At the r²SCAN level, hexagonal gadolinium oxysulphide shows a phonon contribution to the Helmholtz free energy (T = 50 K) of 48 meV/atom, a phonon contribution to the Helmholtz free energy (T = 100 K) of 46 meV/atom, a phonon contribution to the Helmholtz free energy (T = 200 K) of 34 meV/atom, a phonon contribution to the Helmholtz free energy (T = 298 K) of 12 meV/atom, a phonon contribution to the Helmholtz free energy (T = 600 K) of -94 meV/atom and a phonon contribution to the Helmholtz free energy (T = 1000 K) of -292 meV/atom. Experiment gives CaV2O6 (C2/m) a = 10.063, b = 3.674, c = 7.04 Å (powder, synchrotron X-ray diffraction, on the paper's own axes). At the PBEsol level, CaV₂O₆ (calcium metavanadate) (space group C2/m, No. 12) shows a ρ of 3.622 g cm⁻³, an average distance from each atom to its closest neighbor of 1.791 Å, a unit-cell parameter a of 9.319 Å, a cell length b of 3.582 Å, a c-axis lattice parameter of 7.089 Å and an interaxial angle β in the conventional cell of 112.8 degrees. At the r²SCAN level, AlGaPdNi (space group P4mm, No. 99) shows a minimum nickel–gallium bond distance d_min of 2.49 Å, a minimum nickel–aluminum bond distance d_min of 2.50 Å and a minimum palladium–aluminum bond distance d_min of 2.62 Å. At the r²SCAN level, InNiRh₂C (space group P4/mmm, No. 123) shows a calculated band gap Eg of 0.0 eV. According to r²SCAN, TaMgN₂ (space group I4₁/amd, No. 141) has a wavelength of the reflectance dip of 480 nm and a reflectance R(λ_dip) of 17 %. At the r²SCAN level, melilite-type ZnBa₂Ge₂O₇ shows a band gap pressure coefficient of 43.8 meV/GPa, a calculated band-gap deformation potential dE_g/d ln V of -3.66 eV, a calculated direct band gap deformation potential ∂Eg,dir/∂ln V of -2.79 eV and a bulk modulus of 83.6 GPa. At the r²SCAN level, InP3 on SiGe(110) shows a specific interfacial energy of 0.61 J/m^2. At the anisotropic Eliashberg theory in r²SCAN level, Mo₃VTi₄C₈ (space group R-3m, No. 166) shows a Tc within anisotropic Migdal-Eliashberg theory at the r2SCAN level of 11.4 K. At the r²SCAN level, Mg4CdSe5 (space group P3m1) shows a G of 17 GPa and an elastic modulus of 45 GPa. At the r²SCAN+rVV10 level, I41md NbAs(001) on C2/m CuAl(11-2) shows a shortest interfacial contact distance of 2.45 Å. At the PBEsol level, Ba on the Ti site in L12 Pt₃Ti (space group Pm-3m, No. 221) (sublattice concentration 1/8) (remark: doubtful) shows a DOS within ~0.4 eV of EF of 0.447 states/eV per atom. According to r²SCAN, HfGaO₃ (space group P2₁/c, No. 14) (NM calculation) has a ρ of 7.98 g cm⁻³ and an E_coh of 6.51 eV atom⁻¹. At the r²SCAN level, the (001) surface of Ba2ErCu4O8 (space group Cmmm) (ending in Ba2ErO2 over Cu4O6) shows a work function φ of 1.5 eV. At the r²SCAN+rVV10 level, CdCsAsBr₆ (space group P312, No. 149) shows an average Bader charge of Cs of 0.87 e, an average Bader charge of Cd of 1.10 e, an average Bader charge of As of 1.08 e and an average Bader charge of Br of -0.51 e. At the r²SCAN level, ScLaSi₃ (space group Cmcm, No. 63) shows a 400–700 nm absorption cross section per volume of a sphere in water in the small-particle limit of 17 μm²/μm³ and a 700–1350 nm absorption cross section per volume of a sphere in water in the small-particle limit of 4.9 μm²/μm³. At the r²SCAN level, Mg2FeIr5Si2 (space group P4/mbm) shows a magnetization of 0.35 T and a spin polarization ratio at the Fermi level of 4 %. At the r²SCAN level, Nb₂SrO₄ (space group Pbcm, No. 57) shows a maximum phonon frequency of 702 cm-1, a highest Γ-point LO phonon wavenumber of 702 cm-1, an average phonon frequency ⟨ω⟩ of 366 cm-1, a ΘD from the first moment of the phonon DOS of 701 K, a widest gap in the phonon density of states of 41 cm-1 and a zero-point vibrational energy of 68.0 meV/atom. At the r²SCAN level, Zn₂Ag₃Sc (space group P6₃/mmc, No. 194) shows a product of resistivity and electron mean free path along the least favourable axis of 11.2 ×10⁻¹⁶ Ω m². At the r²SCAN+U level, Mo₄Y₃LaO₁₄ (space group P-1, No. 2) shows a hole mass 8° off the (010) normal of 1.4 mₑ, an effective mass of holes at 13° to the ab-plane normal of 2.2 mₑ and a hole eff. mass (6° from a) of 7.5 mₑ. According to r²SCAN + spin-orbit coupling, electrons in MgB2C2 (space group Pnnm) has a Seebeck coefficient S at room temperature and doping concentration 1e+18 cm⁻³ of -566 uV/K, a Seebeck coefficient S at room temperature and doping concentration 1e+19 cm⁻³ of -369 uV/K, a Seebeck coefficient S at room temperature and doping concentration 1e+20 cm⁻³ of -185 uV/K and a Seebeck coefficient S at room temperature and doping concentration 1e+21 cm⁻³ of -67 uV/K. According to r²SCAN with HSE06 band edges, a P vacancy in MgSiAsP (space group Cc, No. 9) (remark: further charges may be stable) has a ZPL (h⁺ capture at q = 0) of 0.94 eV, a reorganization energy for hole capture by the q = 0 defect of 0.25 eV, an average vibrational quantum for hole capture by a center of charge 0 of 26 meV, a HR factor S, lower limit (h⁺ capture, charge state 0) of 9.6, a classical nonradiative hole-trapping barrier (defect charge 0 before capture) of 0.47 eV and a peak emission energy Eem for hole capture at charge 0 (if radiative) of 0.69 eV. At the r²SCAN level, GaInSiF₆ (space group P3m1, No. 156) shows a specific heat capacity at constant volume cV (T = 298 K) of 0.558 kJ/(kg K). According to r²SCAN+rVV10 shifted to the HSE06 gap, SnRb₂SbH (space group P2₁/m, No. 11) has a calculated onset–gap separation (E_onset − E_gap) of 0.23 eV, an E_onset (direct absorption, α = 10/μm) of 2.24 eV, a direct absorption coefficient at 589 nm of 4.6 per μm and an ideal solar cell efficiency η (thickness L = 0.5 μm, direct absorption) of 24.0 %. According to r²SCAN+rVV10, Ga₂Zn₃Te₆ (space group C2, No. 5) has an E_above_hull of 12 meV/atom, an E_coh of 2.84 eV atom⁻¹, a ρ of 5.67 g cm⁻³ and a heat of formation with spin-orbit effects included of -0.458 eV atom⁻¹. At the r²SCAN+rVV10 level, PdC₁₀N₂H₁₀I₂ (space group C2/m, No. 12) shows a G of 4.0 GPa, an elastic modulus of 10.5 GPa, a Poisson's ratio (μ) of 0.33, a ρ of 2.71 g cm⁻³, a bulk modulus of 8.7 GPa and an AU of 12. At the r²SCAN+U level, SrPaMo2O8 (space group I-4) shows a 2p orbital population per O atom (occupied states) of 4.8 and a centre of gravity of the occupied O 2p states with respect to the top of the valence band of -4.35 eV. According to PBEsol, TlLi₃ (space group Fm-3m, No. 225) (+1% biaxial strain parallel to (111), zero out-of-plane strain) has a lowest optical phonon frequency at Γ (imaginary shown as negative) of 179.9 cm-1. According to r²SCAN, CoAs₂ (cobalt diarsenide) (space group P2₁/c, No. 14) (remark: By 300 K the gap moves by over half of itself, which is too much for a theory of second order) has a (∂Eg/∂T)_V at room temperature of -0.26 meV/K, a band gap ZPR at fixed lattice parameters of -50 meV and a fixed-lattice el-ph ΔEg(300 K) including ZPR of -99 meV. According to r²SCAN+rVV10, GaMnCu₂Te₄ (space group I-42m, No. 121) has a minimum copper–tellurium bond distance d_min of 2.55 Å, a minimum gallium–tellurium bond distance d_min of 2.63 Å and a minimum manganese–tellurium bond distance d_min of 2.67 Å. According to HSE06, CaIn2Bi2 (space group P63/mmc) has a GH of 20.09 GPa, an isotropic Young's modulus in the Voigt–Reuss–Hill (VRH) scheme of 50.78 GPa, an elastic constant C11 of 65.40 GPa, an elastic constant C12 of 22.57 GPa, an elastic constant C13 of 21.87 GPa and an elastic constant C33 of 59.15 GPa. According to HSE06, Zr on the Hf site in GaPdRuHf (space group I-4m2, No. 119) (sublattice concentration 1/8) (remark: doubtful: it includes the strain energy of another functional's geometry) has a substitution energy of 0.1 eV. According to r²SCAN, YTiSi3 (space group P63/mmc) has an average interband contribution to Im(ε) in the 800–2500 nm range of 29.